Calculated properties

r2SCAN run on MnFeCo₂ (space group Fm3̄m) finished: largest local moment = 3.15 μB, magnetic polarization J = 2.31 T, absolute spin polarisation at the Fermi level = 21 %, energy of the lowest non-ferromagnetic order relative to the ferromagnetic state = 259.9 meV per magnetic atom
r2SCAN+U run on MnCrO₅ (space group C2/c) finished: largest local moment = 2.66 μB, magnetic polarization J = 0.40 T, absolute spin polarisation at the Fermi level = 100 %, energy of the lowest non-ferromagnetic order relative to the ferromagnetic state = 16 meV per magnetic atom
r2SCAN+U run on MnSbF8 (space group C2) finished: largest local moment = 3.15 μB, magnetic polarization J = 0.00 T, energy of the lowest non-ferromagnetic order relative to the ferromagnetic state = -1 meV per magnetic atom
r2SCAN+U run on Ag₂MnTeO₆ (space group P3̄1c) (remark: the magnetic order is undecided) finished: largest local moment = 2.66 μB, magnetic polarization J = 0.00 T, energy of the lowest non-ferromagnetic order relative to the ferromagnetic state = 0.0 meV per magnetic atom
r2SCAN run on Eu₂PCl (space group R3̄m) finished: largest local moment = 6.80 μB, magnetic polarization J = 1.50 T, absolute spin polarisation at the Fermi level = 98 %, energy of the lowest non-ferromagnetic order relative to the ferromagnetic state = 8 meV per magnetic atom
r2SCAN run on LiMg₅Ni₂O₈ (space group P4/mmm) finished: largest local moment = 1.32 μB, magnetic polarization J = 0.00 T, absolute spin polarisation at the Fermi level = 0.0 %, energy of the lowest non-ferromagnetic order relative to the ferromagnetic state = -66 meV per magnetic atom
r2SCAN run on Lu₂IrPd (space group P4/mmm) (remark: the magnetic order is undecided) finished: largest local moment = 0.20 μB, magnetic polarization J = 0.00 T, absolute spin polarisation at the Fermi level = 0.0 %, energy of the lowest non-ferromagnetic order relative to the ferromagnetic state = -1 meV per magnetic atom
r2SCAN run on FeRh3 (space group P63/mmc) finished: largest local moment = 3.36 μB, magnetic polarization J = 0.00 T, absolute spin polarisation at the Fermi level = 0.0 %, energy of the lowest non-ferromagnetic order relative to the ferromagnetic state = -74 meV per magnetic atom
r2SCAN run on K₂Mn₃S₄ (space group Cm) finished: largest local moment = 4.00 μB, magnetic polarization J = 0.00 T, energy of the lowest non-ferromagnetic order relative to the ferromagnetic state = -313 meV per magnetic atom
r2SCAN run on LiNd2OsO6 (space group P21/c) (remark: 4f moments left out) finished: largest local moment = 1.34 μB, magnetic polarization J = 0.00 T, energy of the lowest non-ferromagnetic order relative to the ferromagnetic state = -20 meV per magnetic atom
r2SCAN+U run on MnMo₂O₄ (space group I4₁/amd) finished: largest local moment = 4.09 μB, magnetic polarization J = 0.00 T
r2SCAN+U run on Co₂CrVO₈ (space group Cm) finished: largest local moment = 2.56 μB, magnetic polarization J = 0.00 T, energy of the lowest non-ferromagnetic order relative to the ferromagnetic state = -2 meV per magnetic atom
r2SCAN run on double perovskite Ca₂CrMoO₆ finished: largest local moment = 2.23 μB, magnetic polarization J = 0.21 T, absolute spin polarisation at the Fermi level = 100 %, energy of the lowest non-ferromagnetic order relative to the ferromagnetic state = 38 meV per magnetic atom
r2SCAN run on Mn₃Fe₅Co₈ (space group P4/mmm) finished: largest local moment = 3.33 μB, magnetic polarization J = 2.35 T, absolute spin polarisation at the Fermi level = 44 %, energy of the lowest non-ferromagnetic order relative to the ferromagnetic state = 67 meV per magnetic atom
r2SCAN run on ZnMnCrO₄ (space group P4₃) finished: largest local moment = 3.26 μB, magnetic polarization J = 0.00 T, energy of the lowest non-ferromagnetic order relative to the ferromagnetic state = -30.1 meV per magnetic atom
PBE run on Cs₂LiMnCl₆ (space group P4₂/mnm) finished: largest local moment = 3.49 μB, magnetic polarization J = 0.17 T, energy of the lowest non-ferromagnetic order relative to the ferromagnetic state = 1 meV per magnetic atom
r2SCAN run on Ca₂MnTcO₆ (space group P2₁/c) finished: largest local moment = 2.32 μB, magnetic polarization J = 0.00 T, energy of the lowest non-ferromagnetic order relative to the ferromagnetic state = -76 meV per magnetic atom
r2SCAN+rVV10 run on TlAg₂EuTe₄ (space group P4mm) (remark: the magnetic order is undecided) finished: largest local moment = 6.82 μB, magnetic polarization J = 0.35 T, absolute spin polarisation at the Fermi level = 81 %, energy of the lowest non-ferromagnetic order relative to the ferromagnetic state = 1 meV per magnetic atom
PBEsol run on L12 Fe3Pt (space group Pm-3m) finished: largest local moment = 2.16 μB, magnetic polarization J = 0.00 T, absolute spin polarisation at the Fermi level = 0.0 %, energy of the lowest non-ferromagnetic order relative to the ferromagnetic state = -8 meV per magnetic atom [experimental value: ordered moment 2.7 μB (for Fe); Fe0.75Pt0.25 (alloy, Fm-3m): saturation moment per atom 2.02 μB (experiment)]
r2SCAN+rVV10 run on CsZrCl₃ (space group P6₃/mmc) finished: largest local moment = 0.49 μB, magnetic polarization J = 0.00 T, energy of the lowest non-ferromagnetic order relative to the ferromagnetic state = -2 meV per magnetic atom
r2SCAN run on BaLa₄Cu₅O₁₃ (space group P4/m) finished: largest local moment = 0.61 μB, magnetic polarization J = 0.00 T, absolute spin polarisation at the Fermi level = 0.0 %, energy of the lowest non-ferromagnetic order relative to the ferromagnetic state = -77 meV per magnetic atom
PBE run on BaNdCr2O6 (space group P4/mmm) (remark: 4f moments left out) finished: largest local moment = 1.85 μB, energy of the lowest non-ferromagnetic order relative to the ferromagnetic state = -109 meV per magnetic atom
r2SCAN+U run on FeRhO3 (space group R3m) finished: largest local moment = 3.72 μB, magnetic polarization J = 0.00 T, energy of the lowest non-ferromagnetic order relative to the ferromagnetic state = -263 meV per magnetic atom
r2SCAN+rVV10 run on Na₃UCl₇ (space group P6₃mc) (remark: the magnetic order is undecided) finished: largest local moment = 1.86 μB, magnetic polarization J = 0.09 T
r2SCAN run on SrLaIrN₂ (space group I4mm) finished: largest local moment = 0.54 μB, magnetic polarization J = 0.00 T, absolute spin polarisation at the Fermi level = 0.0 %, energy of the lowest non-ferromagnetic order relative to the ferromagnetic state = -78 meV per magnetic atom
r2SCAN+D3 run on MgV₃O₆ (space group P1̄) (remark: the magnetic order is undecided) finished: largest local moment = 1.32 μB, magnetic polarization J = 0.00 T, absolute spin polarisation at the Fermi level = 0.0 %, energy of the lowest non-ferromagnetic order relative to the ferromagnetic state = -3 meV per magnetic atom
r2SCAN+rVV10 run on NiTcO3 (space group R-3) (remark: the magnetic order is undecided) finished: largest local moment = 1.54 μB, magnetic polarization J = 0.00 T, energy of the lowest non-ferromagnetic order relative to the ferromagnetic state = -228.2 meV per magnetic atom
PBE run on Eu2CuBe3Ge4 (space group P-4m2) finished: largest local moment = 6.69 μB, magnetic polarization J = 0.95 T, absolute spin polarisation at the Fermi level = 52 %, energy of the lowest non-ferromagnetic order relative to the ferromagnetic state = 9 meV per magnetic atom
r2SCAN+U run on KNiCrF₆ (space group Imma) finished: largest local moment = 2.39 μB, magnetic polarization J = 0.09 T, energy of the lowest non-ferromagnetic order relative to the ferromagnetic state = -7 meV per magnetic atom
r2SCAN run on Mn₄Al (space group P4₁2₁2) finished: largest local moment = 3.62 μB, magnetic polarization J = 0.00 T, absolute spin polarisation at the Fermi level = 0.0 %, energy of the lowest non-ferromagnetic order relative to the ferromagnetic state = -227 meV per magnetic atom
r2SCAN+U run on Sr2MnIrO6 (space group I4/m) finished: largest local moment = 3.37 μB, magnetic polarization J = 0.19 T, absolute spin polarisation at the Fermi level = 100 %
r2SCAN run on LiMnO2 (space group I41/amd) finished: largest local moment = 3.33 μB, magnetic polarization J = 0.00 T, absolute spin polarisation at the Fermi level = 0.0 %, energy of the lowest non-ferromagnetic order relative to the ferromagnetic state = -39 meV per magnetic atom [experimental value: LiMnO2 (Pmmn): ordered moment 3.69 μB (for Mn, at 11 K, by neutron diffraction, on a powder)]